Calculated properties

r2SCAN gives GaBNP in P3m1 a cell length a of 3.189 Å, a lattice constant c of 5.360 Å, a volumetric mass density of 4.415 g cm⁻³, a mean nearest-neighbour (NN) spacing of 1.780 Å, a minimum first-shell distance around N of 1.584 Å and a longest N–neighbour distance in the first coordination sphere of 1.584 Å. PBEsol predicts that spinel tin nitride has a cell length a of 9.041 Å. Measurements on it find a = 9.037 Å (powder, neutron diffraction). r2SCAN predicts that the Ir-Cu compound Ir4Cu3 in R3, No. 146 (P = 20 GPa) has a cell length a of 6.863 Å, a lattice constant c of 6.394 Å, a volumetric mass density of 18.33 g cm⁻³, a mean nearest-neighbour (NN) spacing of 2.565 Å, a minimum first-shell distance around Ir of 2.578 Å and a longest Ir–neighbour distance in the first coordination sphere of 2.625 Å. HSEsol gives the Sc-Al compound Sc2Al in P6_3/mmc, No. 194 a cell length a of 4.855 Å and a lattice constant c of 6.122 Å. Measurements on it find a = 4.888, c = 6.166 Å (Ni2In type, powder, X-ray diffraction). r2SCAN gives the Mg-Ti compound MgTi5 in P-6m2, No. 187 a cell length a of 2.955 Å, a lattice constant c of 14.29 Å, a volumetric mass density of 4.050 g cm⁻³, a mean nearest-neighbour (NN) spacing of 2.842 Å, a minimum first-shell distance around Mg of 2.955 Å and a longest Mg–neighbour distance in the first coordination sphere of 3.103 Å. r2SCAN gives the Pt-Cu compound PtCu4 in I4/m, No. 87 a cell length a of 5.765 Å, a lattice constant c of 3.710 Å, a volumetric mass density of 12.10 g cm⁻³, a mean nearest-neighbour (NN) spacing of 2.537 Å and an average distance from Pt to its 12 nearest neighbors of 2.603 Å. PBEsol gives BrPZn2 in I-42d, No. 122 a cell length a of 5.651 Å, a lattice constant c of 11.46 Å, a volumetric mass density of 4.388 g cm⁻³, a mean nearest-neighbour (NN) spacing of 2.373 Å and an average distance from Br to its 4 nearest neighbors of 2.682 Å. HSE06+D3 gives CS2 in Cmce (at 2 GPa) a cell length a of 5.967 Å, a unit-cell parameter b of 5.196 Å, a lattice constant c of 8.864 Å, a volumetric mass density of 1.840 g cm⁻³, a mean nearest-neighbour (NN) spacing of 1.540 Å and a minimum first-shell distance around C of 1.540 Å. In the lab, CS2 (Cmce) shows a = 6.344, b = 5.524, c = 8.997 Å (single crystal, 143 K, single-crystal X-ray diffraction, on the paper's own axes). In the lab, CS2 (Cmce) at ambient pressure shows a density of 1.554 g/cm³. r2SCAN gives the mercury zinc selenide HgZnSe2 in P-4m2, No. 115 (P = 3 GPa) a cell length a of 4.093 Å, a lattice constant c of 5.918 Å, a volumetric mass density of 7.100 g cm⁻³, a mean nearest-neighbour (NN) spacing of 2.480 Å, a minimum first-shell distance around Se of 2.432 Å and a longest Se–neighbour distance in the first coordination sphere of 2.626 Å. HSE06 predicts that Cs2HgSn3S8 in P212121 has a cell length a of 7.869 Å, a unit-cell parameter b of 13.431 Å and a lattice constant c of 18.136 Å. In experiments on it, a = 7.667, b = 12.341, c = 17.901 Å (293 K, diffraction, on the paper's own axes). HSE06 predicts that fluorite europium(II) fluoride has a cell length a of 5.859 Å. As measured, EuF2 (Fm-3m) has a = 5.796 Å (fluorite type). r2SCAN+rVV10 gives alpha-molybdenum trichloride a cell length a of 6.097 Å, a unit-cell parameter b of 9.937 Å, a lattice constant c of 6.308 Å, a volumetric mass density of 3.705 g cm⁻³, a mean nearest-neighbour (NN) spacing of 2.422 Å and a conventional-cell β of 108.4 °. Experimentally, it has a = 6.112, b = 9.782, c = 6.315 Å (300 K, powder X-ray diffraction, on the paper's own axes) and a density of 3.74 g/cm³ (α). PBE0 predicts that the tantalum aluminum carbide Ta4AlC3 in P6_3/mmc, No. 194 has a cell length a of 3.081 Å and a lattice constant c of 24.552 Å. In the lab, Ta4AlC3 (P63/mmc) shows a = 3.09, c = 23.7 Å (β). vdW-DF2 predicts that silver tantalate in R3c, No. 161 has a cell length a of 5.689 Å and a lattice constant c of 14.150 Å. Experiment gives it a = 5.528, c = 13.716 Å (trigonal). optB88-vdW predicts that BGSe in Pc, No. 7 has a cell length a of 7.731 Å, a unit-cell parameter b of 6.600 Å, a lattice constant c of 14.852 Å and a lattice parameter β of 121.16 °. When it is measured, a = 7.625, b = 6.511, c = 14.702 Å (X-ray diffraction, on the paper's own axes). PBEsol predicts that the beryllium copper lead telluride BeCu2PbTe4 in C2, No. 5 has a cell length a of 8.468 Å, a unit-cell parameter b of 12.07 Å, a lattice constant c of 5.994 Å, a volumetric mass density of 6.535 g cm⁻³ and a mean nearest-neighbour (NN) spacing of 2.532 Å.